Calculated properties

compound  symmetry  case  measured  theory  remark  result
Li2GeTeO6  R3  -  band gap 4.65 eV (powder, diffuse reflectance)  hybrid DFT (HSE06)  -  computed band gap 5.26 eV
CaMg2Au2  I4/mmm, No. 139  -  -  MACE-MPA-0 (machine-learned potential)  -  formation energy -0.62 eV/atom
TaWMoAs3  R3  -  -  HISS+SOC  -  volume 16.1 Å³/atom
Cu3Se2  Cmcm, No. 63  -  -  PET-OMat-S (machine-learned potential)  -  bulk modulus 91 GPa
InSbS4  P2/m, No. 10  -  -  r2SCAN+rVV10  -  shear modulus 21 GPa; Young's modulus 53 GPa
GaAl6P3As4  C2/m  -  -  DFT (r2SCAN)  -  density of states within about 0.4 eV of the Fermi level 0.323 states/eV per atom; shear modulus (Hill average) 43.22 GPa; Young's modulus (Hill average) 112.2 GPa; Poisson's ratio (Hill average) 0.298; longitudinal speed of sound in a polycrystal 5.941 km/s; transverse speed of sound in a polycrystal 3.189 km/s
Mg4Bi  P-3m1, No. 164  -  -  DFT (r2SCAN)  -  volume 24.8 Å³/atom
K2Cu3CoF12  P-1, No. 2  -  -  r2SCAN+U  -  volume 13.7 Å³/atom
MgSn2O5  Cmcm  Mg vacancy  -  hybrid DFT (HSE06)  -  transition level above valence band (+1/0) 1.72 eV; transition level below conduction band (+1/0) 1.89 eV; transition level above valence band (0/-2) 2.23 eV; transition level below conduction band (0/-2) 1.37 eV
film of trigonal Te(10-10) on hexagonal Si3N4(11-20)  -  -  -  r2SCAN+rVV10  -  work of separation 1.38 J/m²; shortest distance across 2.04 Å; interface dipole -3.12 eV
ordered Hf0.25Ti0.75Mn  P4/mmm, No. 123  -  -  DFT (r2SCAN)  -  formation energy -0.08 eV/atom
ScIrAl2  Cmcm, No. 63  Ir-193 Mossbauer data  -  DFT (r2SCAN)  -  isomer shift against Ir metal (Ir) 1.38 mm/s
Na2SrTa2O7  I4/mmm  -  -  DFT (r2SCAN)  -  energy above hull 16 meV/atom; cohesive energy 6.27 eV/atom; density 6.31 g/cm³; formation energy with spin-orbit coupling -2.952 eV/atom
Nb4Si3  P2_1/c, No. 14  -  -  DFT (r2SCAN)  -  density 6.84 g/cm³; energy above competing phases 33 meV/atom; cohesive energy 6.34 eV/atom; states at Fermi level 0.50 per eV per atom
Ti2SnO6  P-31m, No. 162  point defect Al_Ti  -  r2SCAN with HSE06 band edges  further charges may be stable  emission width at 300 K (electron capture at charge 0) 0.65 eV
HfPt2S6  C2/m, No. 12  -  -  r2SCAN+D3(BJ)  -  density 6.857 g/cm³; mean distance to the nearest neighbour 2.407 Å; lattice constant a 11.71 Å; lattice constant b 3.565 Å; lattice constant c 9.856 Å; β of the conventional cell 116.4 °